monoclinic Sr5Al2Si7 in C2/m, No. 12; r²SCAN; elastic stiffness C46: 2.6 GPa
orthorhombic BaY2S4 in Cmcm, No. 63; r²SCAN+rVV10 shifted to the HSE06 gap; static refractive index n(0): 2.34; high-frequency relative permittivity: 5.48; real part of the complex refractive index at 589 nm: 2.47; double refraction at long wavelengths: 0.023; birefringence at 589 nm: 0.031; threshold energy for direct absorption of 1 per micrometer: 2.96 eV
orthorhombic ordered Sr0.5Ca0.5 in Pmma, No. 51; r²SCAN; reflectance at 450 nm: 61 %; reflectance at 550 nm: 57 %; reflectance at 633 nm: 59 %; reflectance at 650 nm: 59 %
tetragonal NiPt3Zn4 in I4/mmm, No. 139; r²SCAN; G-modulus: 70 GPa; Young modulus: 188 GPa
rhombohedral K2AtBr in R-3m, No. 166; r²SCAN+rVV10; electron effective mass for density of states calculations: 0.32 m₀; effective density of states for electrons at T = 300 K: 4.6e+18 per cm³; energy separation to the next conduction band: 1.78 eV; hole eff. mass: 2.3 m₀; effective hole mass for density of states calculations: 4.6 m₀; effective density of states in the valence band at 300 K: 2.5e+20 per cm³
orthorhombic Al2SnS4 in Cccm, No. 66; r²SCAN; average electron effective mass: 0.72 m₀
rhombohedral ZnO (zinc(II) oxide) in R3m, No. 160; r²SCAN; average volume per atom: 11.8 Å^3/atom [experimental value: ZnO (P63mc): volume = 11.90 Å³/atom (293 K, diffraction)]
tetragonal Ba2AgZn4Al3 in P-4m2, No. 115; r²SCAN; ρ × λ (worst axis): 30.8 ×10⁻¹⁶ Ω m²
tetragonal Rh2ZnIn in P4/mmm, No. 123, +2% (110) biaxial strain, out-of-plane dimension fixed; HSE06; D(E) averaged from about 0.2 eV below to about 0.2 eV above E_F: 0.279 states/eV per atom; average v_F: 7.349 10⁵ m/s; strain energy E_s: 14.56 meV per atom; direction-averaged in-plane stress σ_ip (positive for tension): 7.430 GPa
SrMg3Zn3 in P63/m; r²SCAN; Im ε_inter at ħω = 3 eV: 7.0; Im ε_inter at ħω = 5 eV: 2.0
cobalt-iron-boron glass (69 at.% Co, 15 at.% Fe and 16 at.% B); r²SCAN (remark: a learned potential made the glass; this method failed its lab check); vibrational thermal conductivity at 300 K: 0.96 W/m-K
Sc2Co6B in Fm-3m, neutral Co-on-B antisite, 36-atom cell; r²SCAN; average outward displacement of the defect's nearest neighbors: 0.272 Å; maximum host-atom displacement Δr_max: 0.272 Å
triclinic C24H22K2O12P4 in P-1, No. 2; r²SCAN+rVV10 shifted to the HSE06 gap; n (λ = 589 nm, E at 4° to b): 1.65; index of refraction at 19° to the a-axis for a wavelength of 589 nm: 1.80; index of refraction at 589 nm for light polarized 24° from the c-axis: 2.11
double perovskite barium dysprosium niobate; r²SCAN shifted to the HSE06 gap (remark: 4f levels left out); static refractive index n(0): 2.06; high-frequency relative permittivity: 4.23; real part of the complex refractive index at 589 nm: 2.10; Abbe's number: 31; threshold energy for direct absorption of 1 per micrometer: 4.71 eV; computed absorption onset energy minus bandgap: 0.22 eV
rhombohedral Ta4MoSe10 in R3m, No. 160; r²SCAN; D(E) averaged from about 0.4 eV below to about 0.4 eV above E_F: 0.514 states/eV per atom
monoclinic RbVBrCl4 in C2/m, No. 12; HSE06; size of the largest magnetic moment inside any vanadium atomic sphere: 0.92 Bohr magnetons
monoclinic TcO2 (technetium(IV) oxide) in P21/c, No. 14; r²SCAN; average electron effective mass: 2.40 m₀
Li3AgPu2S6 in C2/m; r²SCAN; magnetic moment per atom: 0.67 μB per atom
trigonal barium silicide in P-3m1, No. 164; LDA; lowest optical phonon frequency at Γ (imaginary shown as negative): 147.0 1/cm
tetragonal Rh2PdGa in I4/mmm, No. 139; r²SCAN; bulk resistivity at room temperature: 53.2 μΩ-cm
monoclinic Sr2Bi2O2S3 in C2/m, No. 12, holes; r²SCAN + SOC; thermoelectric power at 900 K and a carrier density of 1e+18 cm⁻³: 641 μV/K; thermoelectric power at 900 K and a carrier density of 1e+19 cm⁻³: 445 μV/K; thermoelectric power at 900 K and a carrier density of 1e+20 cm⁻³: 258 μV/K; thermoelectric power at 900 K and a carrier density of 1e+21 cm⁻³: 102 μV/K
trigonal Bi3TeS2 in P-3m1, No. 164; r²SCAN+rVV10; percentage lattice strain Δa/a at 1% volume dilatation: 0.08; percentage lattice strain Δc/c at 1% volume dilatation: 0.84
Ra2LuBiO6 in Fm-3m; r²SCAN; average electron effective mass: 0.29 m₀
tetragonal Cd2SnSiP4 in I-4, No. 82; HSE06; computed band gap: 2.03 eV
cubic Mg2SiO4 (dimagnesium silicate) in Fd-3m, No. 227, Br substitutional on O, 1 of 32 replaced; DD-RSH-CAM (remark: doubtful); computed largest energy gap near the Fermi level: 4.343 eV [experimental value: undoped Mg2SiO4 (forsterite, Pnma): band gap = 8.8 eV (298 K, approximate value)]
A15 niobium stannide in Pm-3n, No. 223, uniaxial [001] strain of +1.6%; MACE-MPA-0 (machine-learned potential); average volume per atom: 19.2 Å^3/atom [experimental value: unstrained Nb3Sn (Pm-3n): volume = 18.49 Å³/atom (diffraction)]
Pr5Ni6In11 in Cmmm; r²SCAN; ρ × λ (worst axis): 80.3 ×10⁻¹⁶ Ω m²
orthorhombic Li2S (lithium sulphide) in Pnma, No. 62, (100) plane strained biaxially by -1.5%; PBEsol+D3(BJ); computed minimum direct energy gap: 4.032 eV
ilmenite-type zinc tin trioxide, native O interstitial; r²SCAN with HSE06 band edges; zero-phonon line energy E_ZPL for capture of an electron by the defect with charge +1: 2.13 eV; Franck–Condon relaxation energy on electron trapping by the +1 charge state: 1.11 eV; avg. phonon energy (e⁻ capture at q = +1): 74 meV; lower bound on the electron–phonon coupling strength (Huang–Rhys S) for electron capture at defect charge +1: 15.1; classical NMP barrier (e⁻ capture, initial charge state +1): 0.23 eV; vertical emission energy for radiative electron capture by the +1 state: 1.02 eV
rhombohedral Sr3Sc4O9 in R3, No. 146; r²SCAN; average volume per atom: 13.7 Å^3/atom
orthorhombic Sr2AlVO5 in Ima2, No. 46; r²SCAN+U; computed band gap: 1.09 eV
rhombohedral La2Mg3Al in R-3m, No. 166; r²SCAN; volumetric mass density: 3.96 g/cc; energy above the convex hull of competing phases: 13 meV per atom; cohesive energy per atom: 3.01 eV per atom; DOS(E_F): 0.66 per eV per atom